Simulation summary

- Al2O2Se (Cmc21, orthorhombic): r2SCAN+rVV10 incompressibility 76 GPa
- Ba4AgZn (P4/mmm): r2SCAN+SOC DOS near EF (about ±0.2 eV) 1.090 states/eV per atom
- ZnO (zinc monoxide), under biaxial strain of +2.4% in the (10-10) plane, other dimensions fixed: MACE-MPA-0 (machine-learned potential) lowest zone-center optical phonon frequency (negative if imaginary) 92.53 1/cm
- amorphous Zn64Ga31In5 oxide: r2SCAN with HSE06's shift (remark: a learned potential made the glass) n(633 nm) 2.005
- BaInSrZn (F-43m, cubic): r²SCAN (remark: metallic, and in good metals electrons carry most of the heat) B/G ratio 1.71, longitudinal wave velocity 3.08 km s⁻¹, sound velocity vT (shear mode) 1.77 km s⁻¹, vm 1.96 km s⁻¹, Debye temperature 180 K, κ_min 0.35 W m-1 K-1
- YFe3 (R-3m): GGA-PBE Fe spin magnetic moment ms 2.23 μB; vs measured: ordered moment 1.77 μB (polycrystal, for Fe, 2 K, mean over Fe sites)
- Y2O2(SO4) (yttrium oxysulphate) (C2/c, monoclinic), (310) surface plane, O-terminated, with 4 O beneath, from the bulk band edges: HSE06 surface ionization potential (IP) 8.1 eV
- Bi6O12Se (R-3, rhombohedral), chlorine substitutional on oxygen, Wyckoff site 18f, x = 0.04, y = 0.16, z = 0.89, chemical potentials fixed by the decomposition phases: r2SCAN with HSE06 band edges formation energy at the VBM for charge state +1 0.26 eV, formation energy at the VBM for charge state -1 2.98 eV
- Ag2BeO4Si (Pca21, orthorhombic): HSE06 theoretical min. direct gap 2.32 eV, theoretical band gap in the presence of spin-orbit coupling 2.29 eV
- YPtAl3 (Pnma): r²SCAN Y-4d N(EF) per eV per Y atom 0.72, Pt-5d N(EF) per eV per Pt atom 0.16, Al-3p N(EF) per eV per Al atom 0.23
- 3R-niobium(IV) sulfide (R3m, rhombohedral), (0001) surface plane: r2SCAN+D4 specific surface energy 0.1 J/m²
- La2Pt3Zn (Fmmm): r²SCAN R(450 nm) 48 %, R(550 nm) 46 %, R(633 nm) 44 %, R(650 nm) 44 %
- huntite-type erbium ferroborate (R32, rhombohedral): r2SCAN+U formation energy per atom -2.5 eV/atom
- La5O12W2 (C2/m, monoclinic): r2SCAN+U incompressibility 150 GPa
- LaO6SbTi (P312, trigonal): HSEsol volume per atom 13 Å³ per atom
- YScS2 (R3m): r²SCAN volume per atom 20 Å³ per atom